Zr5CuGe3 (space group P63/mcm, hexagonal) was studied in DFT (r2SCAN), where its DOS(E_F) equals 0.67 per eV per atom.

a (011)-oriented C6H8Cl2O4Pb2 surface (space group P21/c, monoclinic) (Cl-terminated, with Cl, half a layer of Pb, H, HO, H5O, C, PbH, C3O, C, CO and Cl beneath, from the bulk band edges) was studied in r²SCAN+rVV10, where its E_vac − E_CBM equals 3.19 eV.

Within DFT (r2SCAN), the (010) surface of LaNi2Cu2Al (space group Cmmm) (no spin) is found to have an E_surf of 1.56 J/m2.

Within r²SCAN with spin–orbit coupling, Hg(NO3)(OH) (space group P21/c) is found to have a r2SCAN band gap with spin-orbit coupling of 2.37 eV.

Within DFT (r2SCAN), KHgP3O9 (space group P212121, orthorhombic) is found to have a nearest-neighbour bond length d(P–O) of 1.48 Å, a nearest-neighbour bond length d(Hg–O) of 2.29 Å and a nearest-neighbour bond length d(K–O) of 2.68 Å.

ordered Hf0.5Zr0.5AlN2 (space group R3m, rhombohedral) was studied in PET-OMat-S (machine-learned potential) (remark: without LO-TO splitting), where its highest optical phonon frequency at Γ equals 714 cm-1.

Within DFT (r2SCAN), Mg6GaSn (space group Amm2, orthorhombic) is found to have a bandwidth of hyperbolic dispersion of 0.00 eV and an absorptive part ε_2 of the interband dielectric function averaged from 800 to 2500 nm of 76.

The (10-1) surface of Sr2Bi4Ti5O18 (space group P1) was studied in DFT (r2SCAN) (remark: perhaps lowered by a distortion), where its E_surf equals 1.25 J/m2.

CuAsN2 (space group I-42d, tetragonal) was studied in DFT (r2SCAN) (remark: doubtful: the gap is so narrow that the bands may be crossed or inverted), where its theoretical bandgap energy equals 0.11 eV.

C replacing O in monoclinic barium disilicate (Wyckoff position 8f (0.24, 0.44, 0.78), at the chemical potential limit most favorable to the defect) was studied in r²SCAN with HSE06 band edges, where its E_form (E_F at midgap) equals 4.17 eV.

Within DFT (r2SCAN), strontium molybdate(VI) (space group Cmcm, orthorhombic) is found to have a mean Sr Bader volume of 17.0 Å³, a mean Mo Bader volume of 10.9 Å³ and a mean O Bader volume of 17.9 Å³.

As measured, Na4NpO5 (I4/m) has a formation enthalpy of -2300 kJ/mol, or -2.4 eV/atom (298.15 K, solution calorimetry). Within DFT (r2SCAN), Na4NpO5 (space group I4/m, tetragonal) is found to have a formation energy of -2.44 eV atom⁻¹.

Within r²SCAN+rVV10, glassy hafnium strontium oxide (Hf0.75Sr0.25O1.75) (remark: a learned potential made the glass) is found to have a mean Born effective charge of hafnium of 4.74 e, a mean Born effective charge of oxygen of -2.40 e and a mean Born effective charge of strontium of 2.62 e.

Within DFT (r2SCAN), Y4HfZn5 (space group P4/mmm) is found to have a 11 component of the elastic stiffness tensor in Voigt notation of 106 GPa, a 12 component of the elastic stiffness tensor in Voigt notation of 56.8 GPa, a 13 component of the elastic stiffness tensor in Voigt notation of 56.9 GPa, a 33 component of the elastic stiffness tensor in Voigt notation of 112 GPa, a 44 component of the elastic stiffness tensor in Voigt notation of 56.2 GPa and a 66 component of the elastic stiffness tensor in Voigt notation of 55.1 GPa.

ScNi2Pd4 (space group Cmmm, orthorhombic) (double counting: fixed, bands: pbesol, kelvin: 600) was studied in PBEsol+DMFT at 600 K with a fixed double counting, paramagnetic, where its gap in the paramagnetic DMFT spectral function equals 0.0 eV, its mass renormalisation factor within DMFT equals 2.58, its DMFT-calculated electronic heat capacity coefficient per f.u. equals 64.1 mJ/(mol K²), its largest PM-state long-lived site magnetic moment along one axis calculated with DMFT equals 0.57 Bohr magnetons and its largest DMFT instantaneous on-site magnetic moment (z component) equals 1.06 Bohr magnetons.

Within DFT (r2SCAN), PrAlH6 (space group R-3m, rhombohedral) is found to have an average volume per atom of 9.4 Å³/atom.